Calculated properties

r2SCAN run on SnTa2O6 in C2/c, monoclinic finished: calculated band gap E_g = 2.45 eV
GW (G₀W₀@r2SCAN) run on NaBaBO3 in C2/m, monoclinic finished: calculated band gap E_g = 6.68 eV
HSE06 run on K2PaU2Se6 in C2/m, monoclinic finished: calculated band gap E_g = 0.96 eV
r2SCAN run on LiInSe2 in P-4m2, tetragonal finished: calculated band gap E_g = 1.70 eV; vs experiment: LiInSe2 (Pna21): band gap 2.83 eV (300 K, UV-vis-NIR transmission)
r2SCAN run on Hf2TaIr in P4/mmm, tetragonal finished: calculated band gap E_g = 0.00 eV
HSE06 run on Na2GeTeS4 in I-4 finished: calculated band gap E_g = 2.66 eV
G0W0 with spin-orbit coupling run on γ-CsPbI3 in Pnma, orthorhombic finished: calculated band gap E_g = 1.97 eV
HSE06 run on CdLa2MnO6 in R-3, rhombohedral finished: calculated band gap E_g = 3.43 eV
DD-r2SCANH run on YLiSSe in Cmm2, orthorhombic finished: calculated band gap E_g = 3.42 eV
WC run on WPt in Pmma, orthorhombic finished: calculated band gap E_g = 0.00 eV
HSE06 run on SrHfAs2 in R3m, rhombohedral finished: calculated band gap E_g = 0.00 eV
HSE06 run on Pt2PN3 in P21 finished: calculated band gap E_g = 1.00 eV
r2SCAN+rVV10 run on C20H13IO2S in P-1, triclinic finished: calculated band gap E_g = 2.99 eV
r2SCAN run on Fe2(P2O7)Cl2 in P-3, trigonal finished: calculated band gap E_g = 2.52 eV
PBEsol+D3(BJ) run on MgHg3SSe2Te in Cm, monoclinic, -1.2% equibiaxial strain in (100) (remark: doubtful: the gap is so narrow that the bands may be crossed or inverted) finished: calculated band gap E_g = 0.14 eV
HSE06 run on AgInSe2 in P4/mmm finished: calculated band gap E_g = 0.00 eV; vs experiment: AgInSe2 (I-42d): band gap 1.23 eV (approximate)
HSEsol run on NaHS in R3m, rhombohedral finished: calculated band gap E_g = 4.22 eV
HSE06 run on OsOF5 in Pnma, orthorhombic finished: calculated band gap E_g = 2.75 eV
r2SCAN+rVV10 run on BaAgP in P63/mmc, hexagonal finished: calculated band gap E_g = 0.39 eV
HSE06 run on Sr4Nb3O10(PO4) in P1, triclinic finished: calculated band gap E_g = 3.56 eV
HSE12+SOC run on Ag2HgGeS2Te2 in Fmm2, orthorhombic (remark: doubtful) finished: calculated band gap E_g = 0.69 eV
HSE06 run on Na3AsSe3 in P213, cubic finished: calculated band gap E_g = 2.83 eV
r2SCAN run on MgIrPdIn in F-43m finished: calculated band gap E_g = 0.00 eV
GW (G₀W₀@PBEsol) run on AgAlO2 in Pna21, orthorhombic, +4.5% [001] uniaxial strain, lateral dimensions fixed finished: calculated band gap E_g = 2.16 eV; vs experiment: unstrained AgAlO2 (Pna21): band gap 2.8 eV (powder)